Simulation summary

YAgTeSe (P21, No. 4)
functional: r2SCAN+rVV10
vibrational contribution to the entropy at 50 K: 32.4 J/(mol K)
vibrational contribution to the entropy at 100 K: 78.0 J/(mol K)
vibrational contribution to the entropy at 200 K: 138.8 J/(mol K)
vibrational contribution to the entropy at 298 K: 176.8 J/(mol K)
vibrational contribution to the entropy at 600 K: 245.6 J/(mol K)
vibrational contribution to the entropy at 1000 K: 296.4 J/(mol K)

a-As0.39Te0.33Se0.28
functional: r2SCAN+rVV10
remark: a learned potential made the glass
vibrational entropy (300 K): 5.39 k_B per atom
ZPE: 22.9 meV/atom

CoAu3In4 (P-3m1, No. 164)
functional: PBEsol+DMFT
Sommerfeld coefficient: 13.472 mJ/(mol K²)

TiCo7 (Fm-3m), -1.5% biaxial strain in the (001) plane
functional: PBEsol+DMFT
Sommerfeld coefficient: 46.192 mJ/(mol K²)

BaCa2Ga (Cmcm)
functional: r2SCAN meta-GGA
energy above the convex hull: 12 meV/atom
crystal binding energy relative to isolated atoms: 2.55 eV per atom
electronic DOS g(E_F): 0.16 per eV per atom
γ_band: 1.52 mJ/(mol K²)
mass per unit volume: 3.16 g/cm3

TlAc4I5 (C2/m, No. 12)
functional: r2SCAN+rVV10
energy above the convex hull: 26 meV/atom
crystal binding energy relative to isolated atoms: 3.81 eV per atom
electronic DOS g(E_F): 0.51 per eV per atom
γ_band: 12.0 mJ/(mol K²)
mass per unit volume: 6.64 g/cm3
formation energy with SOC: -1.316 eV per atom

MgMnPt6 (P4/mmm, No. 123)
functional: r2SCAN meta-GGA
energy above the convex hull: 0.0 meV/atom
crystal binding energy relative to isolated atoms: 5.45 eV per atom
electronic DOS g(E_F): 0.76 per eV per atom
γ_band: 14.40 mJ/(mol K²)
mass per unit volume: 17.25 g/cm3
formation energy with SOC: -0.545 eV per atom

La6IrZn5 (Cmmm, No. 65)
functional: r2SCAN meta-GGA
energy above the convex hull: 29 meV/atom
crystal binding energy relative to isolated atoms: 3.58 eV per atom
electronic DOS g(E_F): 0.75 per eV per atom
γ_band: 21.2 mJ/(mol K²)
mass per unit volume: 7.25 g/cm3
formation energy with SOC: -0.406 eV per atom

CoSnGe (F-43m)
functional: r2SCAN meta-GGA
energy above the convex hull: 145 meV/atom
crystal binding energy relative to isolated atoms: 3.88 eV per atom
electronic DOS g(E_F): 0.48 per eV per atom
γ_band: 3.39 mJ/(mol K²)
mass per unit volume: 8.13 g/cm3
formation energy with SOC: 0.076 eV per atom

Ca2PdAl3 (R-3m, No. 166)
functional: r2SCAN meta-GGA
energy above the convex hull: 34 meV/atom
crystal binding energy relative to isolated atoms: 3.74 eV per atom
electronic DOS g(E_F): 0.47 per eV per atom
γ_band: 6.66 mJ/(mol K²)
mass per unit volume: 3.69 g/cm3

amorphous In64Sn29Ga7 oxide
functional: r2SCAN+rVV10
remark: a learned potential made the glass
vibrational entropy (300 K): 2.59 k_B per atom
ZPE: 63.3 meV/atom

CsCu2Mn3Te6 (C2/m, No. 12)
functional: r2SCAN+rVV10
energy above the convex hull: 17 meV/atom
crystal binding energy relative to isolated atoms: 3.39 eV per atom
electronic DOS g(E_F): 0.38 per eV per atom
γ_band: 10.8 mJ/(mol K²)
mass per unit volume: 6.14 g/cm3
formation energy with SOC: -0.516 eV per atom

Y2Ta3Si4 (P21/c, No. 14)
functional: r2SCAN meta-GGA
energy above the convex hull: 0.0 meV/atom
crystal binding energy relative to isolated atoms: 6.45 eV per atom
electronic DOS g(E_F): 0.42 per eV per atom
γ_band: 8.82 mJ/(mol K²)
mass per unit volume: 8.65 g/cm3
formation energy with SOC: -0.807 eV per atom

SmOBr (samarium oxide bromide) (P4/nmm, No. 129)
functional: r2SCAN+rVV10
heat capacity C_v at 50 K: 22.5 J/(mol K)
heat capacity C_v at 100 K: 41.4 J/(mol K)
heat capacity C_v at 200 K: 58.2 J/(mol K)
heat capacity C_v at 298 K: 65.4 J/(mol K)
heat capacity C_v at 600 K: 72.0 J/(mol K)
heat capacity C_v at 1000 K: 73.8 J/(mol K)

Ca2PdNiZn (Imm2), at 5 GPa
functional: PBEsol+DMFT
Sommerfeld coefficient: 5.935 mJ/(mol K²)

CuAg2Au (I4/mmm, No. 139)
functional: r2SCAN meta-GGA
energy above the convex hull: 27 meV/atom
crystal binding energy relative to isolated atoms: 3.29 eV per atom
electronic DOS g(E_F): 0.27 per eV per atom
γ_band: 2.52 mJ/(mol K²)
mass per unit volume: 12.44 g/cm3
formation energy with SOC: -0.029 eV per atom

Ca2Mg12Ga7 (P-3, No. 147)
functional: r2SCAN meta-GGA
energy above the convex hull: 14 meV/atom
crystal binding energy relative to isolated atoms: 2.35 eV per atom
electronic DOS g(E_F): 0.34 per eV per atom
γ_band: 17.0 mJ/(mol K²)
mass per unit volume: 3.22 g/cm3

V5Si3N (P63/mcm, No. 193)
functional: r2SCAN+DMFT at 600 K with a fixed double counting
magnetic-ion share of the DMFT DOS at the gap edge where that share is smaller (0 if gapless or if a wide band sets the gap): 0.00 %
electronic heat capacity coefficient by DMFT: 18.09 mJ/(mol K²)

ScAuZn (P-6m2, No. 187)
functional: r2SCAN meta-GGA
crystal binding energy relative to isolated atoms: 3.61 eV per atom
electronic DOS g(E_F): 0.47 per eV per atom
γ_band: 3.33 mJ/(mol K²)
mass per unit volume: 9.47 g/cm3
formation energy with SOC: -0.665 eV per atom

Co3Ir2Si5 (C2/m, No. 12), uniaxial [100] strain of -1.6%
functional: PBEsol+DMFT
Sommerfeld coefficient: 15.28 mJ/(mol K²)

Mn3Si4 (I4/mmm, No. 139)
functional: PBEsol+DMFT
Sommerfeld coefficient: 12.719 mJ/(mol K²)

PdNi2 (P-3m1, No. 164)
functional: PBEsol+DMFT
Sommerfeld coefficient: 72.36 mJ/(mol K²)

K (potassium metal) (Im-3m, No. 229)
functional: r2SCAN meta-GGA
electron-phonon coupling strength: 0.11
superconducting T_c: 0.00 K
superconducting Tc from anisotropic theory: 0.00 K
Sommerfeld constant γ including the electron-phonon factor (1 + λ): 1.9 mJ/(K² mol of formula units)
total DOS at the Fermi level (both spins): 0.74 per eV per atom
ħω_p: 4.2 eV
experiment: electron–phonon coupling constant 0.13 (recommended thermodynamic lambda), Sommerfeld coefficient 2.08 mJ/(mol K²) (from the heat capacity), plasma energy 3.72 eV (bcc, optical)

BaGa2Te2Se2 (Cccm, No. 66)
functional: r2SCAN+rVV10
heat capacity C_v at 50 K: 79.1 J/(mol K)
heat capacity C_v at 100 K: 130.2 J/(mol K)
heat capacity C_v at 200 K: 160.3 J/(mol K)
heat capacity C_v at 298 K: 168.0 J/(mol K)
heat capacity C_v at 600 K: 172.9 J/(mol K)
heat capacity C_v at 1000 K: 174.3 J/(mol K)

Ba2Mn2PuN6 (R-3m, No. 166)
functional: r2SCAN meta-GGA
energy above the convex hull: 67 meV/atom
crystal binding energy relative to isolated atoms: 4.72 eV per atom
electronic DOS g(E_F): 0.12 per eV per atom
γ_band: 3.1 mJ/(mol K²)
mass per unit volume: 6.71 g/cm3
formation energy with SOC: -0.874 eV per atom

SrZnSn (P63/mmc, No. 194)
functional: r2SCAN meta-GGA
energy above the convex hull: 0.0 meV/atom
crystal binding energy relative to isolated atoms: 2.80 eV per atom
electronic DOS g(E_F): 0.13 per eV per atom
γ_band: 0.90 mJ/(mol K²)
mass per unit volume: 5.33 g/cm3
formation energy with SOC: -0.621 eV per atom

Ti2ZrS5Se (P3m1, No. 156)
functional: PBEsol+DMFT
Sommerfeld coefficient: 0.774 mJ/(mol K²)

TaNbCrRu (P4mm)
functional: r2SCAN meta-GGA
energy above the convex hull: 38 meV/atom
crystal binding energy relative to isolated atoms: 6.27 eV per atom
electronic DOS g(E_F): 0.30 per eV per atom
γ_band: 2.84 mJ/(mol K²)
mass per unit volume: 11.69 g/cm3
formation energy with SOC: -0.228 eV per atom

Sc2InSn (P4/mmm, No. 123)
functional: r2SCAN meta-GGA
energy above the convex hull: 61 meV/atom
crystal binding energy relative to isolated atoms: 4.01 eV per atom
electronic DOS g(E_F): 0.59 per eV per atom
γ_band: 5.56 mJ/(mol K²)
mass per unit volume: 6.00 g/cm3
formation energy with SOC: -0.582 eV per atom

Ru3Ir4Co (Amm2, No. 38)
functional: PBEsol+DMFT
Sommerfeld coefficient: 27.536 mJ/(mol K²)

LaYGaAl (Amm2, No. 38)
functional: r2SCAN meta-GGA
energy above the convex hull: 41 meV/atom
crystal binding energy relative to isolated atoms: 4.20 eV per atom
electronic DOS g(E_F): 0.64 per eV per atom
γ_band: 6.00 mJ/(mol K²)
mass per unit volume: 5.00 g/cm3

Co2PdNi2 (I4/mmm, No. 139)
functional: PBEsol+DMFT
Sommerfeld coefficient: 169.10 mJ/(mol K²)